When Ag₂CuTe₄V (space group P4̄2m) is calculated with r2SCAN+rVV10, the Pugh ratio (K/G) is 2.25, the longitudinal wave velocity is 2.64 km/s, the v_t is 1.39 km/s, the average sound velocity is 1.56 km/s, the θ_Debye is 151 K and the lower limit of lattice thermal conductivity is 0.32 W/(m·K).
We ran DFT (r2SCAN) on F₁₉Mg₆Sr₄ (space group I23) and found that its enthalpy of formation is -3.84 eV/atom.
We ran DFT (r2SCAN) on BiFO₃S (space group P2₁/m) and found that its computed VBM–CBM gap is 3.83 eV.
We ran DFT (r2SCAN) on a neutral dysprosium vacancy in DyNbO₆Sr₂ (space group P2₁/c) (Dy-rich chemical potentials) and found that its defect formation energy is 12.72 eV.
We ran r2SCAN+rVV10 on the As₂Cs₂SV₂ (010) surface (space group Cmmm) and found that its surface formation energy is 0.12 J m⁻².
When As₄IrNi₃Sr₂ (space group P4̄m2) is calculated with DFT (r2SCAN), the Drude plasma energy ħΩ_p is 3.33 eV, the square root of the mean-square Fermi velocity is 3.58 ×10⁵ m/s, the electrical resistivity times electron MFP is 19.6 ×10⁻¹⁶ Ω m², the lowest Drude plasma frequency is 2.50 eV, the largest principal plasma frequency is 3.67 eV and the resistivity–mean free path product along the best axis is 15.4 ×10⁻¹⁶ Ω m².
We ran DFT (r2SCAN) on Nd8CoGa3 (space group P63mc) and found that its number of 4p electrons per gallium atom in filled states is 2.3 and its occupied Ga 4p band center relative to the Fermi level is -1.56 eV.
We ran DFT (r2SCAN) on Al₂Ni₅Si (space group Pbam) and found that its cell volume per atom is 11.1 Å³/atom.
We ran r2SCAN+rVV10 on Pt2VS6 (space group P-1) and found that its one-dimensional rms displacement of Pt atoms at 0 K is 0.030 angstrom, its one-dimensional rms displacement of V atoms at 0 K is 0.048 angstrom and its one-dimensional rms displacement of S atoms at 0 K is 0.049 angstrom.
We ran hybrid DFT (HSE06) on Al on Hf's site next to Y on Zr's site in HfZrO4 (space group Pc) (an ordered alloy) (remark: the host may rearrange around Al_Hf–Y_Zr(0); the host may rearrange around Al_Hf(+1); the host may rearrange around Y_Zr(+1)) and found that its binding energy (energy released on pairing) for Fermi level at the host's own trapped hole's level is 1.08 eV.
We ran DFT (r2SCAN) on Ag₃As (space group I4/mmm) and found that its Drude plasma energy ħΩ_p is 4.74 eV, its square root of the mean-square Fermi velocity is 7.71 ×10⁵ m/s, its electrical resistivity times electron MFP is 17.6 ×10⁻¹⁶ Ω m², its lowest Drude plasma frequency is 4.71 eV, its largest principal plasma frequency is 4.75 eV and its resistivity–mean free path product along the best axis is 17.2 ×10⁻¹⁶ Ω m².
We ran r2SCAN with spin–orbit coupling on electrons in As2S5 (space group Fdd2) and found that its Seebeck coefficient (1e+18 cm⁻³ doping, 300 K) is -573 μV K⁻¹, its Seebeck coefficient (1e+19 cm⁻³ doping, 300 K) is -376 μV K⁻¹, its Seebeck coefficient (1e+20 cm⁻³ doping, 300 K) is -189 μV K⁻¹ and its Seebeck coefficient (1e+21 cm⁻³ doping, 300 K) is -57 μV K⁻¹.
We ran the Boltzmann equation for a metal (on r2SCAN's electron-phonon coupling, with PBEsol's spin-orbit correction) on CGeTa₃ (space group Cmcm) and found that its electron mean free path λ at 300 K (r2SCAN, with any SOC correction) is 4.4 nm, its r2SCAN electron-phonon resistivity at 300 K, SOC-corrected where applicable is 50.87 μΩ·cm, its ρ(300 K) for 8 nm × 8 nm wire (r2SCAN, SOC-corrected where applicable) is 42.5 μΩ·cm, its τ_Drude (300 K, r2SCAN, SOC-corrected where applicable) is 8.7 fs, its resistivity anisotropy ρ_max/ρ_min is 2.89 and its electron-phonon resistivity at 300 K along the direction of highest conductivity is 30.84 μΩ·cm.
We ran DFT (r2SCAN) on Sn₂Ta₃V₃ (space group Pmm2) and found that its first-neighbor distance r(V–V) is 2.43 angstrom, its nearest-neighbour bond length d(Ta–V) is 2.52 angstrom, its first-neighbor distance r(Ta–Ta) is 2.62 angstrom, its nearest-neighbour bond length d(V–Sn) is 2.83 angstrom and its nearest-neighbour bond length d(Ta–Sn) is 2.87 angstrom.
When HfLi₂Rb₂Se₄ (space group C2/m) is calculated with r2SCAN+rVV10 shifted to the HSE06 gap, the long-wavelength index of refraction is 2.34, the optical permittivity ε_opt is 5.48, the index of refraction at 589 nm is 2.63, the birefringence Δn at long wavelengths is 0.179, the Δn at 589 nm is 0.469 and the direct absorption edge (α = 1 μm⁻¹) is 1.93 eV.
When SrTe₂ (space group I4/mcm) is calculated with r2SCAN+rVV10, the enthalpy of formation is -1.35 eV/atom.
We ran DFT (r2SCAN) on Ga₂LiMgNiZn (space group P3m1) and found that its enthalpy of formation is -0.23 eV/atom.
We ran r2SCAN+rVV10 with HSE06 band edges on Cs₂HgO₂(110) (I4/mmm)/Rb₂ZnCl₄(001) (Pnma) and found that its valence band offset ΔE_v (positive if lower in Rb₂ZnCl₄) is 2.66 eV and its conduction band offset ΔE_c (positive if lower in Rb₂ZnCl₄) is 0.107 eV.
When the hydrogen interstitial in B₃O₆Y (space group Ibam) is calculated with r2SCAN with HSE06 band edges (remark: further charges may be stable), the transition level (−/+) above E_v is 3.52 eV and the transition level (−/+) below E_c is 3.41 eV.
We ran DFT (r2SCAN) on AgNi₃Si₆ (space group R3̄m) and found that its Ni 3d partial density of states at the Fermi level per eV per Ni atom is 0.12, its Ag 4d partial density of states at the Fermi level per eV per Ag atom is 0.062 and its Si 3p partial density of states at the Fermi level per eV per Si atom is 0.14.
We ran DFT (PBEsol) on Cu3ZnAl2 (space group Imma) (remark: without LO-TO splitting) and found that its top zone-centre optical mode is 330 cm^-1.
When ordered Zn₀.₅Cd₀.₅P₂ (space group Pc) is calculated with r2SCAN+D3(BJ)-ATM, the direction-averaged optical dielectric constant is 8.967 and the zero-frequency electronic refractive index (directional average) is 2.994.
We ran r2SCAN+U+rVV10 on Br₆Cs₂KNi (space group P3̄m1) and found that its mean Bader effective charge Q_B of Cs is 0.85 e, its mean Bader effective charge Q_B of K is 0.83 e, its mean Bader effective charge Q_B of Ni is 0.99 e and its mean Bader effective charge Q_B of Br is -0.59 e.
We ran DFT (r2SCAN) on Mg4In2Ga3 (space group C2/m) and found that its elastic constant C11 is 82.7 GPa, its elastic constant C12 is 36.2 GPa, its elastic constant C13 is 43.5 GPa, its elastic constant C22 is 63.0 GPa, its elastic constant C23 is 47.1 GPa and its elastic constant C33 is 56.6 GPa.
We ran DFT (PBEsol) on Ba₃In₂O₅Te (space group P4/mmm) and found that its computed VBM–CBM gap is 0.00 eV.
We ran r2SCAN+rVV10 on Bi₃Gd₅ (space group P6₃/mcm) and found that its average atomic basin volume of gadolinium from Bader analysis is 23.6 Å³ and its average atomic basin volume of bismuth from Bader analysis is 39.9 Å³.
We ran hybrid DFT (HSE06) on F₆MgTi (space group P3̄1c) (+1.5% [0001] uniaxial strain) and found that its computed VBM–CBM gap is 6.99 eV.
When As₃MoPRe (space group Cm) is calculated with DFT (r2SCAN), the density of states N(E) averaged over approximately E_F ± 0.2 eV is 0.432 states/eV per atom.
In the lab, Fe0.5Ni0.5 (alloy, Fm-3m) at ambient pressure shows a saturation moment per atom of 1.69 μB (experimental value quoted from Swartzendruber et al.). We ran WC on L10 FeNi (space group P4/mmm) (at 2 GPa) and found that its magnetic moment per atom is 1.55 μB/atom.
We ran DFT (PBEsol) on β-CdO₄U (+2.4% [001] uniaxial strain) (remark: without LO-TO splitting) and found that its top zone-centre optical mode is 707 cm^-1.
We ran r2SCAN+U on CrO₆PrTe (space group P3̄1c) (T = 300 K) and found that its phonon thermal conductivity is 7.7 W/(m·K), its monoisotopic lattice thermal conductivity is 7.8 W/(m·K), its lattice thermal conductivity at a grain size of 100 nm is 5.6 W/(m·K), its phonon thermal diffusivity is 3.3 mm²/s, its volumetric heat capacity at constant volume is 2.31 MJ/(m³ K) and its specific-heat-weighted anharmonic phonon linewidth in percent of frequency is 0.98.
We ran DFT (r2SCAN) on La3Ru (space group Cmcm) and found that its Re ε_r at 633 nm wavelength is -1.2 and its imaginary part of the dielectric function at 633 nm is 22.